Calculated properties

compound & space group & case & method & remark & result & experimental value \\
\hline
YCu3Al2 & P6/mmm, #191 & - & rMS-RPBEl & - & electronic density of states near the Fermi level (within about 0.4 eV) 0.429 states/eV per atom & - \\
Sr2CoO3Cl & P4/nmm, #129 & collinear AFM, moments changing sign from one (100) plane to the next & r2SCAN meta-GGA & doubtful: the run may have ended in a false, metastable or unconverged electronic or spin state & electronic density of states near the Fermi level (within about 0.4 eV) 0.445 states/eV per atom; highest spin magnetic moment among all atomic sites 2.516 μB & Sr2CoO3Cl (P4/nmm): ordered moment = 2.82 μB (for Co, 3 K, neutron powder diffraction) \\
zinc-blende GaBi & F-43m & - & WC & - & electronic density of states near the Fermi level (within about 0.4 eV) 0.115 states/eV per atom & - \\
Ti3W3Ge2Si & P-62m, #189 & - & DFT-LDA & - & electronic density of states near the Fermi level (within about 0.4 eV) 0.740 states/eV per atom & - \\
VMn2Al & I4/mmm, #139 & - & r2SCAN meta-GGA & doubtful & electronic density of states near the Fermi level (within about 0.4 eV) 0.434 states/eV per atom; spin polarization near the Fermi level 16.35 %; maximum zone-centre vibrational frequency of the computational cell 338.4 1/cm; highest spin magnetic moment among all atomic sites 3.353 μB & VMn2Al (L21, Fm-3m): ordered moment = 1.5 μB (for Mn, 298 K, neutron powder diffraction) \\
Ti2ZrCoRh2 & I4mm, #107 & - & HSE06 hybrid DFT & - & electronic density of states near the Fermi level (within about 0.4 eV) 0.420 states/eV per atom; spin polarization near the Fermi level 23.90 % & - \\
Ca2Zn4B4ON & Cmmm & - & optB88-vdW & - & electronic density of states near the Fermi level (within about 0.4 eV) 0.234 states/eV per atom & - \\
Sr8AuN4 & R-3m, #166 & - & r2SCAN meta-GGA & - & electronic density of states near the Fermi level (within about 0.4 eV) 0.239 states/eV per atom & - \\
NbW3Se4Te4 & P3m1, #156 & - & rVV10 & doubtful & electronic density of states near the Fermi level (within about 0.4 eV) 0.290 states/eV per atom & - \\
PtGe2 & P-1 & neutral Pt-on-Ge antisite (site 1 of 2), 36-atom cell & r2SCAN meta-GGA & - & electronic density of states near the Fermi level (within about 0.4 eV) 0.381 states/eV per atom & - \\
NbRh & P2/m & Ti substituting for Nb (site 1 of 2), 1 in 12 & r2SCAN meta-GGA & doubtful: the cells may differ in a second way, such as a distortion that only some of them made, so their differences needn't come from the stated change & electronic density of states near the Fermi level (within about 0.4 eV) 0.785 states/eV per atom & - \\
fcc Ag & - & substitutional gadolinium dopant, 1 out of 27 & DFT (PBEsol) & doubtful & electronic density of states near the Fermi level (within about 0.4 eV) 0.373 states/eV per atom; spin polarization near the Fermi level -22.37 % & - \\
Si3C & Cmcm, #63 & neutral silicon-site vacancy (next to 2 C), supercell size: 32 atoms & vdW-DF3-opt1 & - & electronic density of states near the Fermi level (within about 0.4 eV) 0.218 states/eV per atom & - \\
Ta2Ir5RuSi4 & I4/mmm, #139 & - & r2SCAN meta-GGA & doubtful: the average over energy may be far from the value at the Fermi level itself, and can even change the other way & electronic density of states near the Fermi level (within about 0.4 eV) 0.432 states/eV per atom & - \\
TaAl2 & Pnma, #62 & neutral aluminum-site vacancy (site 1 of 2), supercell size: 24 atoms & r2SCAN meta-GGA & - & electronic density of states near the Fermi level (within about 0.4 eV) 0.342 states/eV per atom & - \\
Y2RuCo & P4/mmm, #123 & manganese dopant on a cobalt site, 1 out of 8 & DFT (PBEsol) & - & electronic density of states near the Fermi level (within about 0.4 eV) 0.746 states/eV per atom; spin polarization near the Fermi level -6.58 %; net spin magnetisation per cell 3.486 μB; highest spin magnetic moment among all atomic sites 3.607 μB & - \\
Ta4N5 & I4/m, #87 & selenium dopant on a nitrogen site (5-fold site), 1 out of 20 & DFT (PBEsol) & - & electronic density of states near the Fermi level (within about 0.4 eV) 0.218 states/eV per atom & - \\
IrCoCu2Al6 & P3m1 & - & HSE06 hybrid DFT & - & electronic density of states near the Fermi level (within about 0.4 eV) 0.203 states/eV per atom & - \\
InBi2Te4 & Pbam, #55 & - & OFR2 & - & electronic density of states near the Fermi level (within about 0.4 eV) 0.351 states/eV per atom & - \\
CrIr3 & P63/mmc, #194 & - & r²SCAN+rVV10 & - & electronic density of states near the Fermi level (within about 0.4 eV) 0.710 states/eV per atom; spin polarization near the Fermi level 37.88 %; highest spin magnetic moment among all atomic sites 1.917 μB & - \\
Ga5B3N7P & P3m1, #156 & - & r2SCAN meta-GGA & - & electronic density of states near the Fermi level (within about 0.4 eV) 0.094 states/eV per atom & - \\
Ga4Al4N7As & Cm, #8 & mercury dopant on an aluminum site (site 3 of 4), 12.5% Hg doping & HSE06 hybrid DFT & - & electronic density of states near the Fermi level (within about 0.4 eV) 0.015 states/eV per atom & - \\
AlB2 & P6/mmm, #191 & - & OFR2 & - & electronic density of states near the Fermi level (within about 0.4 eV) 0.126 states/eV per atom & - \\
Y5ScCu4 & P4/mmm, #123 & - & BEEF-vdW & - & electronic density of states near the Fermi level (within about 0.4 eV) 1.009 states/eV per atom & - \\
Pt4AgZn5 & P4/mmm, #123 & neutral silver-site vacancy, supercell size: 40 atoms & r2SCAN meta-GGA & - & electronic density of states near the Fermi level (within about 0.4 eV) 0.227 states/eV per atom & - \\
Zr3TaAu8 & Immm, #71 & - & HSE06 hybrid DFT & - & electronic density of states near the Fermi level (within about 0.4 eV) 0.360 states/eV per atom & - \\
Re4S5Se2Te & P3m1, #156 & - & DFT-LDA & - & electronic density of states near the Fermi level (within about 0.4 eV) 0.813 states/eV per atom & - \\
ordered Sn0.4375Si0.0625Ge0.5 & Cm, #8 & neutral germanium-site vacancy (site 5 of 8), supercell size: 48 atoms & DFT-LDA & doubtful: a label or description may not fit the structure that was computed & electronic density of states near the Fermi level (within about 0.4 eV) 0.196 states/eV per atom & - \\
BaNiGa2 & Cmcm, #63 & - & r2SCAN meta-GGA & - & electronic density of states near the Fermi level (within about 0.4 eV) 0.540 states/eV per atom & - \\
Mg4CuIn & C2/c, #15 & tin dopant on a magnesium site (13-fold site), 1 out of 16 & MS1 & - & electronic density of states near the Fermi level (within about 0.4 eV) 0.376 states/eV per atom & - \\
BaMg6Al2 & P4/mmm, #123 & gold dopant on a magnesium site (14-fold site), 4.17% Au doping & DFT (PBEsol) & - & electronic density of states near the Fermi level (within about 0.4 eV) 0.436 states/eV per atom & - \\
Ca3ZnAl3Sn2 & P31m, #157 & indium dopant on a tin site, 1 out of 12 & r2SCAN meta-GGA & - & electronic density of states near the Fermi level (within about 0.4 eV) 0.324 states/eV per atom & - \\